Computed values

DFT (r2SCAN) run on In/Cd2SeTe(110) interface finished: interface energy = 0.0868 J/m²
r2SCAN+U run on monoclinic SrGe2VO6 (space group C2/c, #15) finished: largest atomic moment = 2.25 μB, magnetisation = 0.00 T, lead of parallel spins over the best other order = -31 meV per magnetic atom
r2SCAN+U+rVV10 run on monoclinic SnVBr4 (space group P2/m, #10) finished: mean Bader basin volume (Sn) = 23.4 Å³, mean Bader basin volume (V) = 12.7 Å³, mean Bader basin volume (Br) = 35.3 Å³
hybrid DFT (HSE06) run on Ca2AgAuP2 (space group P-6m2) finished: calculated band gap with spin-orbit coupling = 0.00 eV
r2SCAN with HSE06 band edges run on NASICON NaSn2(PO4)3 (space group R-3c, #167), tin-site aluminum (remark: further charges may be stable) finished: emission width at 300 K (electron capture at charge 0) = 0.88 eV
DFT (r2SCAN) run on hexagonal CaZnOS (space group P6_3mc, #186) finished: shear modulus = 37.8 GPa, Young's modulus = 97.6 GPa, Poisson ratio = 0.29, density = 3.69 g/cm³, hydrostatic bulk modulus = 77.7 GPa, universal anisotropy index = 0.06 [measured: density = 3.66 g/cm³ (hexagonal, calculated from lattice parameters)]
r2SCAN+rVV10 run on TiVO3 (space group R3c) (remark: not the ground state) finished: formation energy = -3.02 eV/atom
DFT (r2SCAN) run on orthorhombic ZrFeGe2 (space group Cmce, #64) finished: formation energy = -0.47 eV/atom
DFT (r2SCAN) run on trigonal Ca2PtZn6 (space group P-3m1, #164) finished: plasma frequency = 4.79 eV, rms Fermi velocity = 6.56 ×10⁵ m/s, resistivity times mean free path = 15.1 ×10⁻¹⁶ Ω m², lowest plasma frequency = 4.54 eV, highest plasma frequency = 4.91 eV, resistivity times mean free path along best axis = 14.8 ×10⁻¹⁶ Ω m²
DFT (r2SCAN) run on orthorhombic DyPtSi (space group Pnma, #62) (remark: 4f levels left out) finished: calculated band gap with spin-orbit coupling = 0.00 eV
hybrid DFT (HSE06) run on monoclinic PbSnBeSe3 (space group P2_1/m, #11) finished: volume = 27.8 Å³/atom
DFT (r2SCAN) run on orthorhombic AuSn (space group Pnma, #62) finished: rms displacement along one axis at 0 K (Au) = 0.039 Å, rms displacement along one axis at 0 K (Sn) = 0.044 Å
r2SCAN+U run on Cs2KVF6 (space group R-3m), (01-12) surface, ending in half a plane of Cs over F, from the bulk band edges finished: surface electron affinity = 1.36 eV
DFT (PBEsol) run on rhombohedral HfW3C2N2 (space group R-3m, #166) (remark: without LO-TO splitting) finished: highest zone-center phonon = 658 cm-1
DFT (r2SCAN) run on tetragonal Ba2SrBN3 (space group P4/mmm, #123), (1 1 0) slab, Ba2SrBN3-terminated, with Ba2SrBN3 beneath, from the bulk band edges finished: surface electron affinity = 1.13 eV
r2SCAN+rVV10 run on monoclinic Rb3BP2 (space group C2/c, #15) finished: mean Bader charge (Rb) = 0.77 e, mean Bader charge (B) = -1.14 e, mean Bader charge (P) = -0.58 e
HSE06 + spin-orbit coupling run on Cd2P2O7 (space group P-1), electrons finished: highest power factor over relaxation time (300 K) = 2.8 ×10¹⁰ W/(m K² s), highest power factor over relaxation time (600 K) = 7.6 ×10¹⁰ W/(m K² s), highest power factor over relaxation time (900 K) = 14 ×10¹⁰ W/(m K² s)
r2SCAN+rVV10 run on monoclinic CuScTe2 (space group P2/m, #10) finished: formation energy = -0.90 eV/atom
DFT (r2SCAN) run on orthorhombic Sr3Cu2O5 (space group Immm, #71), (1 1 0) slab, terminated by 2 O, with Sr3Cu2O3 beneath, from the bulk band edges finished: surface ionization energy = 5.30 eV
DFT (r2SCAN) run on rhombohedral SrZr3N4 (space group R-3m, #166) finished: resistivity times mean free path along worst axis = 25.3 ×10⁻¹⁶ Ω m²
r2SCAN+rVV10, for the best-conducting or the mean polarisation run on orthorhombic Ca3Ga11 (space group Immm, #71) finished: energy of the lowest plasmon for the best-conducting or the mean polarisation = 13.49 eV
DFT (r2SCAN) run on ScIn4N5, (100) slab, ≈7-Å-thick layer, film plane {310} in the underlying cubic frame, outermost In exchanged for Al finished: electron affinity = 4.50 eV
DFT (r2SCAN) run on amorphous Si2Tb2O7/InP interface (remark: a learned potential made the glass; this method failed its lab check) finished: insulator density = 5.251 g/cm³, insulator's optical permittivity = 2.980
PET-MAD-S 1.6 (machine-learned potential) run on cubic Hf3N4, biaxially strained by -1.5% in the (110) plane finished: volume = 10.7 Å³/atom [measured: unstrained Hf3N4 (I-43d): volume = 10.75 Å³/atom (diffraction)]
hybrid DFT (HSE06) run on tetragonal MgLa2Zn3 (space group P4/mmm, #123), [110], [001] shear strain component = +1.5% finished: density of states within about 0.2 eV of the Fermi level = 0.721 states/eV per atom
r2SCAN with HSE06 band edges run on orthorhombic MgZn2O3 (space group Imm2, #44), missing zinc atom finished: unpaired electrons (charge -1) = 1, unpaired electrons (charge -2) = 0.00
EAM (force field) run on monoclinic Co4Pd3Pt (space group Cm, #8) finished: volume = 12.9 Å³/atom
r2SCAN+U run on cubic Fe3WO6 (space group Ia-3, #206) finished: magnetic moment = 0.00 μB/atom
DFT (r2SCAN) run on monoclinic InAsS (space group C2/m, #12), in the unit cell of InSbS finished: calculated band gap = 0.71 eV
hybrid DFT (HSE06) run on zinc-blende InP (space group F-43m, #216), diffusion of interstitial germanium, charge state +2 finished: migration barrier (in all three dimensions) = 1.37 eV
r2SCAN+rVV10 run on triclinic C12H32CuF2N4O4 (space group P-1, #2) finished: energy above hull = 94 meV/atom, cohesive energy = 4.17 eV/atom, density = 1.58 g/cm³
DFT (PBEsol) run on trigonal GaAl3AsSb3 (space group P3m1, #156), +1.2% [0001] uniaxial strain finished: volume = 27.9 Å³/atom